Simulation summary

1. tetragonal NbRuCu (space group I4mm): r2SCAN+SOC DOS near E_F (about ±0.2 eV) 0.621 states/eV per atom
2. tetragonal RuRh2Al3 (space group P4/mmm): DFT-HSE06 DOS near E_F (about ±0.2 eV) 0.175 states/eV per atom, Voigt–Reuss–Hill shear modulus 128.3 GPa, Hill-averaged Young's modulus 322.3 GPa, elastic stiffness coefficient c11 401.1 GPa, elastic stiffness coefficient c12 125.9 GPa, elastic stiffness coefficient c13 128.2 GPa
3. hexagonal YAgSn (space group P63mc), +1.2% biaxial strain in the (0001) plane: DFT-r2SCAN DOS near E_F (about ±0.2 eV) 0.142 states/eV per atom, E_strained − E_unstrained 3.898 meV atom⁻¹, average in-plane stress (tensile positive) 2.150 GPa
4. tetragonal MgPtGa (space group I4mm): revTPSS DOS near E_F (about ±0.2 eV) 0.265 states/eV per atom, mean Fermi speed 8.496 10⁵ m/s
5. TiMnNiAl (space group F-43m): DFT (LDA) DOS near E_F (about ±0.2 eV) 0.457 states/eV per atom, mean Fermi speed 1.642 10⁵ m/s
6. monoclinic ZrPt2Ge3 (space group Pm): r2SCAN+SOC DOS near E_F (about ±0.2 eV) 0.518 states/eV per atom
7. hexagonal Mn3Ge (space group P63/mmc), at 16 GPa: DFT-PBEsol DOS near E_F (about ±0.2 eV) 1.331 states/eV per atom, spin polarization around the Fermi energy 53.27 %, maximum local spin moment 1.292 μ_B [experiment: Mn3Ge (hexagonal, P63/mmc) at ambient pressure: ordered moment 2 μB (for Mn, neutron diffraction)]
8. Ti4AlGeC2 (space group P-6m2): mBEEF DOS near E_F (about ±0.2 eV) 0.371 states/eV per atom
9. hexagonal Y3CuZn2Al3 (space group P-62m): DFT-PBEsol DOS near E_F (about ±0.2 eV) 0.544 states/eV per atom, Voigt–Reuss–Hill shear modulus 50.22 GPa, Hill-averaged Young's modulus 125.5 GPa, elastic stiffness coefficient c11 137.0 GPa, elastic stiffness coefficient c12 38.53 GPa, elastic stiffness coefficient c13 71.20 GPa
10. tetragonal LiTiHf2O6 (space group I4/m): DFT-r2SCAN DOS near E_F (about ±0.2 eV) 0.373 states/eV per atom
11. tetragonal Hf2Pd3Ag (space group P4mm), +1% uniaxial strain along [001], other dimensions held: MS2 DOS near E_F (about ±0.2 eV) 0.380 states/eV per atom
12. tetragonal HfAg2 (space group P4/nmm): DFT (LDA) (remark: doubtful) DOS near E_F (about ±0.2 eV) 0.247 states/eV per atom
13. tetragonal Ti2CuPd5 (space group I4/mmm): PBEsol+SOC DOS near E_F (about ±0.2 eV) 1.051 states/eV per atom, maximum local spin moment 0.432 μ_B, largest orbital moment magnitude on any atom 0.004 μ_B
14. orthorhombic NiReS4 (space group Cmmm): AM05 DOS near E_F (about ±0.2 eV) 0.757 states/eV per atom
15. rhombohedral Hf2TiTe6 (space group R-3), two-dimensional crystal, 2 layers: HSE06+D3(BJ) (remark: doubtful: the k-mesh, or the interpolation on it, may be too coarse) DOS near E_F (about ±0.2 eV) 0.203 states/eV per atom
16. monoclinic CoPt2Ni (space group P2/m), -1.2% biaxial strain in the (001) plane: DFT (LDA) DOS near E_F (about ±0.2 eV) 1.301 states/eV per atom, mean Fermi speed 2.945 10⁵ m/s, spin polarization around the Fermi energy -59.83 %, maximum local spin moment 1.766 μ_B, E_strained − E_unstrained 6.468 meV atom⁻¹, average in-plane stress (tensile positive) -6.672 GPa
17. CrFe2Pt (space group I-4m2): DFT-r2SCAN (remark: doubtful) DOS near E_F (about ±0.2 eV) 0.792 states/eV per atom, mean Fermi speed 2.886 10⁵ m/s, spin polarization around the Fermi energy -56.13 %, maximum local spin moment 3.118 μ_B, orbital magnetic moment of the most magnetic element 0.061 μ_B
18. monoclinic Pt2NiAgGa4 (space group Pm): vdW-DF2 DOS near E_F (about ±0.2 eV) 0.333 states/eV per atom
19. tetragonal CaRhGa3 (space group I4mm): DFT-PBEsol DOS near E_F (about ±0.2 eV) 0.502 states/eV per atom, Voigt–Reuss–Hill shear modulus 24.24 GPa, Hill-averaged Young's modulus 65.93 GPa, elastic stiffness coefficient c11 101.8 GPa, elastic stiffness coefficient c12 49.09 GPa, elastic stiffness coefficient c13 74.32 GPa
20. rhombohedral BaScB2O6 (space group R-3): OFR2 DOS near E_F (about ±0.2 eV) 0.557 states/eV per atom
21. rhombohedral Sr2CuGe (space group R3m): DFT-HSE06 DOS near E_F (about ±0.2 eV) 0.566 states/eV per atom, mean Fermi speed 3.888 10⁵ m/s
22. tetragonal Ba2CuCd4Al3 (space group P-4m2): WC DOS near E_F (about ±0.2 eV) 0.505 states/eV per atom
23. tetragonal V3Cr5 (110) (space group P4/mmm), 4.0 Å film: DFT-r2SCAN DOS near E_F (about ±0.2 eV) 1.720 states/eV per atom
24. tetragonal PtZn2Ga (space group P4/mmm): DFT-HSE06 DOS near E_F (about ±0.2 eV) 0.185 states/eV per atom
25. tetragonal Y5Sc4Rh4 (101) (space group I4/m), 7.8 Å film: DFT-HSE06 DOS near E_F (about ±0.2 eV) 0.618 states/eV per atom
26. Ti2GaGe3, (010) surface slab, about 11 Å thick (on the ordered crystal's own axes): SCAN+rVV10 DOS near E_F (about ±0.2 eV) 0.636 states/eV per atom
27. Hf2CSn MAX phase (space group P63/mmc): HSE12s DOS near E_F (about ±0.2 eV) 0.296 states/eV per atom
28. orthorhombic CoPd3 (space group Cmmm): DFT-PBEsol DOS near E_F (about ±0.2 eV) 1.367 states/eV per atom, mean Fermi speed 2.591 10⁵ m/s, spin polarization around the Fermi energy -66.94 %, Voigt–Reuss–Hill shear modulus 80.85 GPa, Hill-averaged Young's modulus 214.5 GPa, maximum local spin moment 2.092 μ_B [experiment: CoPd3 (alloy, Fm-3m): ordered moment 2 μB (for Co, neutron diffuse scattering)]
29. monoclinic Ir2NiCu2Al5 (space group Cm), -3% biaxial strain in the (010) plane: DFT-r2SCAN DOS near E_F (about ±0.2 eV) 0.358 states/eV per atom, E_strained − E_unstrained 26.01 meV atom⁻¹, average in-plane stress (tensile positive) -10.50 GPa
30. NiAuIn2, (11-20) surface slab, about 8 Å thick, with Ag for the outermost In: DFT-r2SCAN DOS near E_F (about ±0.2 eV) 0.400 states/eV per atom
31. hexagonal CaZnSn (space group P63mc), at 0.5 GPa: SG4 DOS near E_F (about ±0.2 eV) 0.129 states/eV per atom
32. tetragonal MgCdCu (space group P4/nmm), on the lattice of MgAgCu: DFT-r2SCAN DOS near E_F (about ±0.2 eV) 0.215 states/eV per atom, direction-averaged Drude plasma frequency 7.870 eV, in-plane Drude plasma frequency 7.939 eV, Drude plasma frequency for light polarized along c 7.731 eV, product of resistivity and electron mean free path, averaged over directions 10.39 10⁻¹⁶ Ω m², ρλ figure of merit for basal-plane transport 10.07 10⁻¹⁶ Ω m²